- NaInSe2 in R-3m, ε_biax = -2.4% in the (0001) plane: HSE06@PBE calculated smallest direct gap 2.077 eV
- BaSrHfGeO6 in F-43m: HSEsol calculated smallest direct gap 6.070 eV
- In5GaS6, sheet, on the lattice of In5GaSe6: HSE06@PBE calculated smallest direct gap 2.116 eV
- zinc-blende CuBr, under 2 GPa: PBE+D3 calculated smallest direct gap 1.058 eV [lab value: CuBr (zinc blende, F-43m) at ambient pressure: band gap 2.91 eV (300 K)]
- RbICl2 in R-3m, on the lattice of CsICl2: GW (G0W0 from PBE) calculated smallest direct gap 4.782 eV
- Cd3Se2Te in P3m1, +2.25% uniaxial strain along [0001], other dimensions held: DFT-PBE (remark: doubtful: the gap is so narrow that the bands may be crossed or inverted) calculated smallest direct gap 0.088 eV
- antifluorite K2Se, under 2 GPa: DFT-PBEsol calculated smallest direct gap 2.583 eV
- ZnO, (10-10)-oriented surface, 11.2 Å thin film: HSE06@PBE calculated smallest direct gap 2.572 eV [lab value: bulk ZnO (P63mc): band gap 3.2 eV (bulk)]
- cubic K3Bi in Fm-3m: HSE06@PBE calculated smallest direct gap 0.791 eV
- MgHgO2 in P-4m2: HSEsol calculated smallest direct gap 1.144 eV
- SnSi3 in P-4m2: HSE06@PBE calculated smallest direct gap 0.998 eV
- ferroelectric LiTaO3 in R3c: HSE06@PBE calculated smallest direct gap 5.678 eV [lab value: smallest direct gap 4.9 eV (298 K)]
- sinoite (Si2N2O): DFT-PBEsol calculated smallest direct gap 4.936 eV
- wurtzite ZnS in P63mc, -3% strain applied along the [0001] axis: HSE06@PBE calculated smallest direct gap 3.530 eV [lab value: unstrained ZnS (2H, P63mc): band gap 3.91 eV (2 K, gap at Gamma)]
- CdGeN2 in R-3m: PBE0@PBE calculated smallest direct gap 2.566 eV
- cubic SrHfO3, under 3 GPa: GW (G0W0 from PBE) calculated smallest direct gap 5.850 eV [lab value: SrHfO3 (Pnma): band gap 6.1 eV (film, spectroscopic ellipsometry)]
- ZnTe, under 0.5 GPa: DFT-PBEsol calculated smallest direct gap 1.309 eV [lab value: ZnTe (cubic, F-43m) at ambient pressure: band gap 2.2 eV (298 K)]
- YBi2O4F in P4/mmm: DFT-PBE calculated smallest direct gap 1.427 eV
- ilmenite CdSnO3 in R-3, +3% strain applied along the [0001] axis: PBE0@PBE calculated smallest direct gap 3.547 eV [lab value: unstrained CdSnO3 (ilmenite, R-3): band gap 3.07 eV]
- zinc-blende AlAs in F-43m, +2% biaxial strain in the (111) plane: GW (G0W0 from PBEsol) calculated smallest direct gap 2.450 eV [lab value: unstrained AlAs (zincblende, F-43m): smallest direct gap 3.14 eV (300 K, transmission)]
- SnSiO4 in P-421m: HSE06@PBE calculated smallest direct gap 3.581 eV
- Zr3GeO8 in P-43m: HSE06@PBE calculated smallest direct gap 6.165 eV
- cubic SrF2 in Fm-3m: DFT (LDA) calculated smallest direct gap 7.013 eV
- LaAgO2 in R-3m: DFT-PBE calculated smallest direct gap 3.165 eV
- InAl3P4 in P-43m, using the InAl3As4 cell parameters: HSE06@PBE calculated smallest direct gap 2.405 eV
- ZrSnN2Cl2, sheet, -2% biaxial strain in its plane: HSE06@PBE calculated smallest direct gap 2.965 eV
- NaP2BiSe6 in P21: GLLB-SC (remark: doubtful: the k-points may have missed a band edge, or a crossing of bands) calculated smallest direct gap 3.150 eV
- BaMg2P2 in P-3m1: PBE0@PBE calculated smallest direct gap 3.179 eV
- ScGaAlN3 in P3m1, using the ScInAlN3 cell parameters: DFT (r2SCAN) calculated smallest direct gap 2.355 eV
- ZrSSe, two-dimensional (2D) nanosheet, bilayer, 180° twist, Se on top of Zr: hybrid DFT (HSE06) calculated smallest direct gap 1.986 eV
- GaBP2 in P-4m2: GW (G0W0 from PBE) calculated smallest direct gap 1.440 eV
- Ruddlesden-Popper Sr2TiO4, ε_biax = -1% in the (001) plane: DFT-PBEsol calculated smallest direct gap 2.163 eV